According to r²SCAN, Cu3Cr(PO4)4 (Pm) has an atomic volume of 11.9 Å³/atom.

At the r²SCAN level, GaAsO₄ (C222₁, #20) shows an atomic volume of 14.8 Å³/atom. Experiment gives GaAsO4 (P3121) a volume of 13.61 Å³/atom (173 K, diffraction).

At the rev-vdW-DF2 level, Sr₃CdS₄ (Pm3̄m, #221) shows an atomic volume of 26.1 Å³/atom.

According to PET-OMat-S (machine-learned potential), ordered PbGe₀.₇₅Sn₀.₂₅ (R3m, #160) has an atomic volume of 34.8 Å³/atom.